DFT results

Ga₃SiCN₃ in Pm by HSE06 → calculated direct band gap 3.89 eV
RbLuO2 in R-3m by HSE06 → calculated direct band gap 5.16 eV
C₇H₁₂AlBCl₆N₂ in P2₁ by r²SCAN+rVV10 → calculated direct band gap 3.20 eV
Y₂GeAt₂ in R3̄m by HSE06 → calculated direct band gap 1.05 eV, calculated SOC-corrected band gap 0.15 eV, calculated smallest same-k valence-to-conduction gap with SOC 1.00 eV
La₂TeS₂ in P3̄m1 by HSE06 → calculated direct band gap 3.03 eV, calculated SOC-corrected band gap 2.50 eV, calculated smallest same-k valence-to-conduction gap with SOC 2.90 eV
PbZr3O4F6 in Fm-3m by HSE06 → calculated direct band gap 4.88 eV, calculated SOC-corrected band gap 3.83 eV, calculated smallest same-k valence-to-conduction gap with SOC 4.44 eV
Ag(BF₄)₂ in C2/m by HSE06 → calculated direct band gap 2.76 eV
ScTaPd₂Sn₂ in Pmn2₁ by HSE06 → calculated direct band gap 0.69 eV, calculated SOC-corrected band gap 0.54 eV, calculated smallest same-k valence-to-conduction gap with SOC 0.69 eV
orthorhombic Ag₂CrO₄ by PBE0 → calculated direct band gap 3.73 eV
ScZr₂TaO₈ in P1̄ by HSE06 → calculated direct band gap 5.04 eV
Hg2BeTe3 in Cmc21 by HSE06 → calculated direct band gap 1.19 eV, mass density 7.28 g/cc, signed distance to the hull of all other phases (positive above) 22 meV per atom
CrVO4-type TiPO₄ by GW (G₀W₀@r²SCAN) → calculated direct band gap 2.71 eV, calculated SOC-corrected band gap 2.64 eV, quasiparticle renormalization factor Z at the VBM 0.70, quasiparticle residue at the bottom of the conduction band 0.71
MgZnSe₂ in Pmc2₁ by GW (G₀W₀@r²SCAN) → calculated direct band gap 3.60 eV, quasiparticle renormalization factor Z at the VBM 0.79, quasiparticle residue at the bottom of the conduction band 0.82, calculated SOC-corrected band gap 3.48 eV, calculated smallest same-k valence-to-conduction gap with SOC 3.48 eV
GaSb₃O₆ in P2₁/c by r²SCAN+rVV10 → calculated direct band gap 2.29 eV
MoO3 in R3c by HSE06 → calculated direct band gap 3.88 eV; vs experimental value: MoO3 (orthorhombic alpha-MoO3, Pnma): smallest direct gap = 3.2 eV (nanostructure, diffuse reflectance spectroscopy)
Ti₁₂O₂₃(O₂) in Cm by HSE06 → calculated direct band gap 3.90 eV